Experimental results

Measurements on VPt3 (Pm-3m, Z = 1, diffraction) yield a unit cell volume of 58.37 Å³.
By experiment, one obtains for Nd2AlNO3 (I4mm, 14 atoms per cell, diffraction) a unit cell volume of 172 Å³.
By experiment, one obtains for Ho3Fe5O12 (garnet, Ia-3d, Z = 8, X-ray diffraction) a unit cell volume of 1886 Å³.
By experiment, one obtains for Tm6FeSb2 (P-62m, Z = 1, diffraction) a unit cell volume of 227.9 Å³.
By experiment, one obtains for Cs3BS3 (P21/c, Z = 4, diffraction) a unit cell volume of 924.7 Å³.
By experiment, one obtains for Na3PrB2O6 (P21/c, Z = 4, 293 K, diffraction) a unit cell volume of 600.6 Å³.
Measurements on YbMgSn (P-62m, 9 atoms per cell, powder X-ray diffraction) yield a unit cell volume of 237.7 Å³.
By experiment, one obtains for SmTi2Al20 (Fd-3m, 184 atoms per cell, 298 K, diffraction) a unit cell volume of 3180 Å³.
Measurements on C5H8O4 (C2/c, Z = 4, 298 K, diffraction) yield a unit cell volume of 620.7 Å³.
Measurements on MgAl2O4 (Fd-3m, 56 atoms per cell, diffraction) yield a unit cell volume of 529.4 Å³.
By experiment, one obtains for LaGe (Pnma, 8 atoms per cell, polycrystal, powder X-ray diffraction) a unit cell volume of 213.7 Å³.
By experiment, one obtains for ThAl3 (hexagonal, P63/mmc, 8 atoms per cell, X-ray diffraction) a unit cell volume of 169.2 Å³.
By experiment, one obtains for Mg2TiO4 (P4322, 28 atoms per cell, powder XRD) a unit cell volume of 300.7 Å³.
By experiment, one obtains for MnBi2Te4 (R-3m, hexagonal axes, 21 atoms per cell, diffraction) a unit cell volume of 665.4 Å³.
By experiment, one obtains for CdSe (wurtzite, P63mc, 4 atoms per cell, 298 K) a unit cell volume of 112.2 Å³.
By experiment, one obtains for Li3Sb (P63/mmc, 8 atoms per cell) a unit cell volume of 158.6 Å³.
By experiment, one obtains for Be2W (P63/mmc, Z = 4, powder X-ray diffraction) a unit cell volume of 125.5 Å³.
Measurements on NiTa2O6 (P42/mnm, 18 atoms per cell, 50 K, neutron powder diffraction) yield a unit cell volume of 202.7 Å³.
By experiment, one obtains for UFeB4 (Pbam, Z = 4, X-ray diffraction) a unit cell volume of 230.8 Å³.
By experiment, one obtains for Sr2H8IrO8 (P21/c, 38 atoms per cell, 296 K, diffraction) a unit cell volume of 363 Å³.
Measurements on TePbO3 (C2/c, Z = 24, 295 K, diffraction) yield a unit cell volume of 2095 Å³.
Measurements on BaOs4P12 (filled skutterudite, Im-3, 34 atoms per cell, 298 K, powder x-ray diffraction) yield a unit cell volume of 536.2 Å³.
Measurements on GaNi (Pm-3m, 2 atoms per cell, diffraction) yield a unit cell volume of 24.04 Å³.
By experiment, one obtains for TiS2 (octahedral, P-3m1, 3 atoms per cell) a unit cell volume of 57.13 Å³.